Calculated properties

La3BO3N2 (space group Pnma); DFT-r2SCAN; dE_g/dP -2.7 meV/GPa; calculated band-gap deformation potential dE_g/d ln V 0.35 eV; calculated change in the smallest direct energy gap per unit volumetric strain 0.35 eV; bulk modulus under hydrostatic loading 133 GPa
CuMg₅O₆ (space group C2/m); DFT-r2SCAN; dE_g/dP -10.2 meV/GPa; calculated band-gap deformation potential dE_g/d ln V 1.67 eV; calculated change in the smallest direct energy gap per unit volumetric strain 1.67 eV; d(log moment)/d(log volume) 0.09; bulk modulus under hydrostatic loading 164 GPa
CaTe₂O₅ (space group P2₁/c); DFT-r2SCAN; dE_g/dP -90.0 meV/GPa; calculated band-gap deformation potential dE_g/d ln V 2.67 eV; calculated change in the smallest direct energy gap per unit volumetric strain 2.61 eV; bulk modulus under hydrostatic loading 29.7 GPa
ordered Hf₀.₇₅Zr₀.₂₅Se₂ (space group R-3m); r²SCAN+rVV10; dE_g/dP -118 meV/GPa; calculated band-gap deformation potential dE_g/d ln V 3.18 eV; calculated change in the smallest direct energy gap per unit volumetric strain 3.18 eV; bulk modulus under hydrostatic loading 26.9 GPa
ErCoO3 (space group Pnma); r²SCAN+U (remark: 4f levels left out); dE_g/dP 5.5 meV/GPa; calculated band-gap deformation potential dE_g/d ln V -1.25 eV; calculated change in the smallest direct energy gap per unit volumetric strain -0.69 eV; bulk modulus under hydrostatic loading 229 GPa
NaCrP₂S₆ (space group P2₁/c); DFT-r2SCAN; dE_g/dP -66.6 meV/GPa; calculated band-gap deformation potential dE_g/d ln V 0.74 eV; calculated change in the smallest direct energy gap per unit volumetric strain 0.73 eV; d(log moment)/d(log volume) 0.06; bulk modulus under hydrostatic loading 11.1 GPa
AgSc₅Se₈ (space group F-43m); r²SCAN+rVV10; dE_g/dP -27.5 meV/GPa; calculated band-gap deformation potential dE_g/d ln V 1.84 eV; calculated change in the smallest direct energy gap per unit volumetric strain 1.84 eV; bulk modulus under hydrostatic loading 66.8 GPa
SrYAgSeS₂ (space group Cmcm); DFT-r2SCAN; dE_g/dP 0.0 meV/GPa; calculated band-gap deformation potential dE_g/d ln V 0.00 eV; calculated change in the smallest direct energy gap per unit volumetric strain -0.69 eV; bulk modulus under hydrostatic loading 47.5 GPa
C3H6BiN9O (space group P21/c); r²SCAN+rVV10; dE_g/dP -78.7 meV/GPa; calculated band-gap deformation potential dE_g/d ln V 1.61 eV; calculated change in the smallest direct energy gap per unit volumetric strain 1.18 eV; bulk modulus under hydrostatic loading 20.4 GPa
Y₄O₄S₃ (space group Amm2); DFT-r2SCAN; dE_g/dP 10.1 meV/GPa; calculated band-gap deformation potential dE_g/d ln V -1.02 eV; calculated change in the smallest direct energy gap per unit volumetric strain -1.02 eV; bulk modulus under hydrostatic loading 101 GPa
C4H9Cl3Sn (space group P21/m); r²SCAN+rVV10; dE_g/dP -72.5 meV/GPa; calculated band-gap deformation potential dE_g/d ln V 0.68 eV; calculated change in the smallest direct energy gap per unit volumetric strain 0.56 eV; bulk modulus under hydrostatic loading 9.3 GPa
TiGe2O6 (space group C2/c); DFT-r2SCAN; dE_g/dP 16.4 meV/GPa; calculated band-gap deformation potential dE_g/d ln V -1.56 eV; calculated change in the smallest direct energy gap per unit volumetric strain -2.03 eV; bulk modulus under hydrostatic loading 95.5 GPa
BaSrYBiO₆ (space group P222); DFT-r2SCAN; dE_g/dP 53.2 meV/GPa; calculated band-gap deformation potential dE_g/d ln V -6.84 eV; calculated change in the smallest direct energy gap per unit volumetric strain -6.84 eV; bulk modulus under hydrostatic loading 129 GPa
As4S5 (space group P21/m); r²SCAN+rVV10; dE_g/dP -183 meV/GPa; calculated band-gap deformation potential dE_g/d ln V 2.60 eV; calculated change in the smallest direct energy gap per unit volumetric strain 1.73 eV; bulk modulus under hydrostatic loading 14.2 GPa
CaSi₂O₅ (space group P-1); DFT-r2SCAN; dE_g/dP 64.2 meV/GPa; calculated band-gap deformation potential dE_g/d ln V -7.59 eV; calculated change in the smallest direct energy gap per unit volumetric strain -7.80 eV; bulk modulus under hydrostatic loading 118 GPa; vs expt.: CaSi2O5 (titanite structure, A2/a, C2/c): bulk modulus = 178.2 GPa (isothermal, high-pressure phase, K' fixed at 4, high-pressure X-ray diffraction)
AgPdAsO₆ (space group P-31c); DFT-r2SCAN; dE_g/dP 9.5 meV/GPa; calculated band-gap deformation potential dE_g/d ln V -1.25 eV; calculated change in the smallest direct energy gap per unit volumetric strain -1.08 eV; d(log moment)/d(log volume) -1.00; bulk modulus under hydrostatic loading 131 GPa
CdZn7Se8 (space group F-43m); DFT-r2SCAN; dE_g/dP 60.4 meV/GPa; calculated band-gap deformation potential dE_g/d ln V -3.80 eV; bulk modulus under hydrostatic loading 62.9 GPa
Pb₂O₃ (space group Cmcm); r²SCAN+rVV10; dE_g/dP 0.6 meV/GPa; calculated band-gap deformation potential dE_g/d ln V -0.05 eV; calculated change in the smallest direct energy gap per unit volumetric strain -0.87 eV; bulk modulus under hydrostatic loading 81.6 GPa
MgMnF₄ (space group P2₁/c); r²SCAN+U; dE_g/dP -3.2 meV/GPa; calculated band-gap deformation potential dE_g/d ln V 0.31 eV; calculated change in the smallest direct energy gap per unit volumetric strain 0.27 eV; d(log moment)/d(log volume) 0.04; bulk modulus under hydrostatic loading 94.9 GPa
Ba₂Nd₂Fe₄O₁₁ (space group Cmmm); r²SCAN+U (remark: 4f levels left out; 4f moments left out); dE_g/dP -7.3 meV/GPa; calculated band-gap deformation potential dE_g/d ln V 1.15 eV; d(log moment)/d(log volume) 0.14; bulk modulus under hydrostatic loading 159 GPa
Fe₃Al₂Si₃O₁₂ (space group Cc); r²SCAN+U; dE_g/dP -4.3 meV/GPa; calculated band-gap deformation potential dE_g/d ln V 0.77 eV; calculated change in the smallest direct energy gap per unit volumetric strain 1.00 eV; d(log moment)/d(log volume) 0.02; bulk modulus under hydrostatic loading 180 GPa; vs expt.: Fe3Al2Si3O12 (almandite garnet, Ia-3d): bulk modulus = 175.7 GPa (isothermal, ultrasonic)
NH₄In(HPO₃)₂ (space group P6₃mc); r²SCAN+rVV10; dE_g/dP 97.4 meV/GPa; calculated band-gap deformation potential dE_g/d ln V -3.84 eV; calculated change in the smallest direct energy gap per unit volumetric strain -3.84 eV; bulk modulus under hydrostatic loading 39.5 GPa
CrTaO₄ (space group C2/m); r²SCAN+U; dE_g/dP 10.2 meV/GPa; calculated band-gap deformation potential dE_g/d ln V -1.92 eV; calculated change in the smallest direct energy gap per unit volumetric strain -1.93 eV; d(log moment)/d(log volume) 0.20; bulk modulus under hydrostatic loading 189 GPa; vs expt.: CrTaO4 (alloy, P42/mnm): bulk modulus = 181 GPa
Li₄NH (space group I4₁/a); DFT-r2SCAN; dE_g/dP -15.7 meV/GPa; calculated band-gap deformation potential dE_g/d ln V 0.74 eV; calculated change in the smallest direct energy gap per unit volumetric strain 0.72 eV; bulk modulus under hydrostatic loading 46.9 GPa